Simulation summary

Within r²SCAN, AuC₂CuSc₄ [No. 187] is found to have a DOS(EF) of 0.53 per eV per atom. Ge₂PSc₆Se₃ [No. 12] was studied in r²SCAN (remark: metallic, and in good metals electrons carry most of the heat), where its bulk/shear modulus ratio equals 1.48, its longitudinal speed of sound equals 5.92 km/s, its transverse elastic wave velocity vt equals 3.53 km/s, its mean sound velocity vm equals 3.90 km/s, its Debye temperature equals 425 K and its theoretical minimum κL equals 0.96 W/(m·K). AuMg₃Sn [No. 51] was studied in r²SCAN, where its ρ × λ (worst axis) equals 18.9 ×10⁻¹⁶ Ω m². Within r2SCAN+rVV10, CdGaSbTe [No. 160] is found to have a mean atomic volume of 31.3 A^3/atom. AgAu [No. 11] (on the lattice of AuIn) was studied in HSE (remark: doubtful), where its avg. Fermi velocity vF equals 11.27 10⁵ m/s. Within GGA-PBEsol, In₄P₃Sb [No. 8] is found to have a longitudinal sound velocity vl (polycrystalline) of 4.301 km/s, a S-wave velocity of the polycrystalline material of 2.312 km/s and a Debye temperature from elastic wave velocities of 254.6 K. LaPdSb [No. 194] was studied in r2SCAN+rVV10, where its magnetization M equals 0.00 Bohr magnetons per atom. Within r²SCAN, CoLaNi₂ [No. 166] is found to have a 11 component of the elastic stiffness tensor in Voigt notation of 182 GPa, a 12 component of the elastic stiffness tensor in Voigt notation of 66.6 GPa, a 13 component of the elastic stiffness tensor in Voigt notation of 60.7 GPa, a 33 component of the elastic stiffness tensor in Voigt notation of 146 GPa, a 44 component of the elastic stiffness tensor in Voigt notation of 8.9 GPa and a 14 component of the elastic stiffness tensor in Voigt notation of 6.7 GPa. Within LDA, Cd₂CuGaS₄ [No. 82] is found to have a calculated smallest direct gap of 0.519 eV. Within r2SCAN+rVV10, BaSbTe2F [P4/nmm] is found to have a Sb NQCC (absolute value) of 121 MHz, a highest ν_NQR(Sb) of 36.2 MHz, an electric field gradient Vzz at F of 0.39 ×10²¹ V/m² and an EFG asymmetry parameter η at the F site of 0.00. AuMnZn₄ [No. 191] was studied in r²SCAN, where its Zn NQCC (absolute value) equals 9.87 MHz and its highest ν_NQR(Zn) equals 2.96 MHz. BeMgCd2Te4 [P-42m] (-1.6% biaxial strain in the (001) plane) was studied in GGA-PBEsol (remark: without LO-TO splitting), where its top zone-centre optical mode equals 415 cm^-1. C13H11AgClN3 [P-1] was studied in r2SCAN+rVV10, where its number of electrons in occupied 1s states per H atom equals 0.7, its VBM-referenced center of mass of the occupied H 1s partial DOS equals -6.32 eV, its number of electrons in occupied 3p states per Cl atom equals 5.7 and its VBM-referenced center of mass of the occupied Cl 3p partial DOS equals -2.12 eV. Cd₃F₈Mg [No. 71] was studied in GGA-PBEsol (remark: without LO-TO splitting), where its top zone-centre optical mode equals 472 cm^-1. BiIn₂Te₄ [No. 126] (at 600 K) was studied in r2SCAN+rVV10, where its percentage ratio of third-order to harmonic forces under classical thermal sampling equals 28, its percentage of the inverse lifetime of heat-carrying phonons due to four-phonon collisions equals 18 and its percentage contribution of tunneling to thermal conductivity equals 14. Within r²SCAN, C₂HfSc₂ [No. 166] is found to have a number of electrons in occupied 3d states per Sc atom of 1.7, a Sc 3d-band center vs. EF (occupied states) of -2.06 eV, a number of electrons in occupied 5d states per Hf atom of 2.7, a number of electrons in occupied 2p states per C atom of 3.4 and a C 2p-band center vs. EF (occupied states) of -2.52 eV. a (111)-oriented AgCu₄Tb surface [No. 216] was studied in r²SCAN, where its hydrogen adsorption energy calculated with the r²SCAN functional equals -0.586 eV, its r²SCAN adsorption energy of CO equals -1.71 eV and its E_ads(H) − E_ads(CO) (r²SCAN) equals 1.12 eV. CeCl₂GeLa [No. 156] was studied in r2SCAN+rVV10, where its magnetization M equals 0.00 Bohr magnetons per atom. Within r²SCAN, Bi12NbO20 [I23] is found to have a PDOS(EF) of bismuth 6s orbitals per eV per atom of Bi of 0.018, a PDOS(EF) of bismuth 6p orbitals per eV per atom of Bi of 0.28, a PDOS(EF) of niobium 4d orbitals per eV per atom of Nb of 0.050 and a PDOS(EF) of oxygen 2p orbitals per eV per atom of O of 0.036. a (001)-oriented Cu₃Pd surface [No. 139] was studied in r²SCAN, where its surface energy per unit area equals 1.74 J/m^2. Within a hybrid's calculation of manganese's light (HSE06 ΔSCF on r2SCAN+U's structure, scaled to measurement), barium calcium tungstate [No. 87] is found to have an Eem(Mn²⁺) of 2.053 eV. C₁₀H₁₄O₄Pt [No. 2] (at 4 GPa) was studied in PET-OMAD-S+D3(BJ) (machine-learned potential), where its mean atomic volume equals 7.4 A^3/atom. Experimentally, C10H14O4Pt (P-1) at ambient pressure has a volume of 9.54 Å³/atom (200 K, diffraction). Within r2SCAN+rVV10, the Tc(0001)/NdBO₃(011) interface (remark: this method failed a lab check: work of separation) is found to have an interfacial work of separation of 0.93 J/m^2. Ni2PtSe6 [R-3] was studied in PBEsol+DMFT, where its largest lasting magnetic moment of any d shell in the paramagnetic regime equals 0.101 Bohr magnetons, its max. instantaneous d moment equals 1.089 Bohr magnetons and its mass enhancement m*/m equals 1.143. Within r²SCAN, CrPTa [No. 62] is found to have a minimum chromium–phosphorus bond distance d_min of 2.32 angstrom and a minimum tantalum–phosphorus bond distance d_min of 2.58 angstrom. Within WC, BeTe₂Zn [No. 122] is found to have a CBM effective mass of 0.34 m₀. Within r²SCAN, Li2RhNpO6 [P21/c] is found to have a calculated electronic band gap Eg with SOC included of 0.00 eV. AmCl₃Cs [No. 127] was studied in r2SCAN+rVV10, where its minimum americium–chlorine bond distance d_min equals 2.82 angstrom and its minimum cesium–chlorine bond distance d_min equals 3.51 angstrom. Within r²SCAN, PKU-5 (Al4B6O15) is found to have a Frohlich parameter (hole) of 5.4 and a Fröhlich coupling constant αe of 1.8. AuHfTi [No. 129] was studied in GGA-PBEsol, where its DOS near EF (about ±0.2 eV) equals 1.049 states/eV per atom, its Hill shear modulus equals 56.14 GPa, its Young's modulus (Voigt–Reuss–Hill average) equals 147.4 GPa, its elastic constant C11 equals 182.4 GPa, its elastic constant C12 equals 114.3 GPa and its elastic constant C13 equals 108.6 GPa. Within r2SCAN+rVV10, amorphous Hf–La–Al–O–N (27.6 at.% Hf, 8.9 at.% La, 2.3 at.% Al, 39.1 at.% O and 22 at.% N) (remark: a learned potential made the glass) is found to have a Cahill-Pohl minimum thermal conductivity at 300 K of 0.83 W/(m·K), a κ_min (Cahill-Pohl, high-T limit) of 0.92 W/(m·K), a vL of 4.69 km/s and a transverse sound velocity of 2.42 km/s. Within r2SCAN+U, delafossite silver ferrite [No. 166] is found to have a Weiss temperature θW of -56 K. In the lab, it shows a Curie-Weiss temperature of -139 K (from the magnetic susceptibility, on a polycrystal).